Q: What does r2SCAN meta-GGA give for Fe2IrGa (space group P4/mmm, no. 123)?
A: The hull distance is 36 meV atom⁻¹, the energy of cohesion is 5.07 eV atom⁻¹, the total density of states (TDOS) at E_F is 0.48 per eV per atom, the bare electronic specific heat coefficient γ is 4.48 mJ/(mol K²), the calculated density is 11.79 g cm⁻³ and the ΔH_f (incl. SOC) is -0.240 eV atom⁻¹.

Q: What does r2SCAN meta-GGA give for Ba3MgRhO6 (space group R-3c, no. 167)?
A: The molar heat capacity at constant volume at 50 K is 50 J/(mol K), the molar heat capacity at constant volume at 100 K is 116 J/(mol K), the molar heat capacity at constant volume at 200 K is 196 J/(mol K), the molar heat capacity at constant volume at 298 K is 231 J/(mol K), the molar heat capacity at constant volume at 600 K is 262 J/(mol K) and the molar heat capacity at constant volume at 1000 K is 270 J/(mol K).

Task: estimate the r2SCAN meta-GGA result for CsUO3Cl (space group P21/m, no. 11).
Answer: S_vib(50 K) 34.2 J/(mol K), S_vib(100 K) 79.8 J/(mol K), S_vib(200 K) 148.2 J/(mol K), S_vib(298 K) 196.2 J/(mol K), S_vib(600 K) 291.0 J/(mol K) and S_vib(1000 K) 364.8 J/(mol K)

Q: What does r2SCAN meta-GGA give for SrYPt2Zn2 (space group P-3m1)?
A: The hull distance is 21 meV atom⁻¹, the energy of cohesion is 4.26 eV atom⁻¹, the total density of states (TDOS) at E_F is 0.69 per eV per atom, the bare electronic specific heat coefficient γ is 9.72 mJ/(mol K²), the calculated density is 8.85 g cm⁻³ and the ΔH_f (incl. SOC) is -0.867 eV atom⁻¹.

Task: estimate the r²SCAN, harmonic, at constant volume result for LiTiO2 (space group I41/amd, no. 141).
Answer: constant-volume heat capacity at 298 K (r2SCAN, harmonic approximation) 74.4 J/(mol K)

Measurements on UNi2Ge2 (I4/mmm) find a Sommerfeld coefficient of 39.5 mJ/(mol K²) (ThCr2Si2 type).
Q: What does r2SCAN meta-GGA give for UNi2Ge2 (space group I4/mmm)?
A: The hull distance is 13 meV atom⁻¹, the energy of cohesion is 5.03 eV atom⁻¹, the total density of states (TDOS) at E_F is 0.54 per eV per atom, the bare electronic specific heat coefficient γ is 6.40 mJ/(mol K²), the calculated density is 10.3 g cm⁻³ and the ΔH_f (incl. SOC) is -0.523 eV atom⁻¹.

As measured, GaS (P63/mmc) has a standard entropy of 57.1 J/(mol K) (298 K, low-temperature calorimetry).
Task: estimate the r²SCAN+rVV10 result for beta-GaS (space group P63/mmc).
Answer: S_vib(50 K) 6.0 J/(mol K), S_vib(100 K) 18.2 J/(mol K), S_vib(200 K) 40.6 J/(mol K), S_vib(298 K) 57.4 J/(mol K), S_vib(600 K) 90.2 J/(mol K) and S_vib(1000 K) 115.2 J/(mol K)

Q: What does r2SCAN meta-GGA give for CoAl3 (space group P42/mnm, no. 136)?
A: The hull distance is 34 meV atom⁻¹, the energy of cohesion is 4.21 eV atom⁻¹, the total density of states (TDOS) at E_F is 0.21 per eV per atom, the bare electronic specific heat coefficient γ is 1.92 mJ/(mol K²) and the calculated density is 3.88 g cm⁻³.

Q: What does PBEsol+DMFT give for Mn6GaSn2Si3 (space group Cmmm, no. 65)?
A: The electronic specific heat coefficient C_el/T is 116.82 mJ/(mol K²).

Q: What does r2SCAN meta-GGA give for MgHf2Mo (space group P4/mmm, no. 123)?
A: The hull distance is 51 meV atom⁻¹, the energy of cohesion is 5.03 eV atom⁻¹, the total density of states (TDOS) at E_F is 0.72 per eV per atom, the bare electronic specific heat coefficient γ is 6.80 mJ/(mol K²), the calculated density is 9.78 g cm⁻³ and the ΔH_f (incl. SOC) is -0.020 eV atom⁻¹.

Task: estimate the r2SCAN meta-GGA result for Cu3Sn co-doped with Ag (3 of 30 Cu sites) and Bi (1 of 10 Sn sites).
Answer: relative volume change upon formation from the pure elements -8.34 %, heat of formation 0.0340 eV/atom and reaction energy for formation from competing phases 0.0573 eV/atom

Task: estimate the PBEsol+DMFT result for TiAuIn (space group Cmcm, no. 63).
Answer: electronic specific heat coefficient C_el/T 12.627 mJ/(mol K²)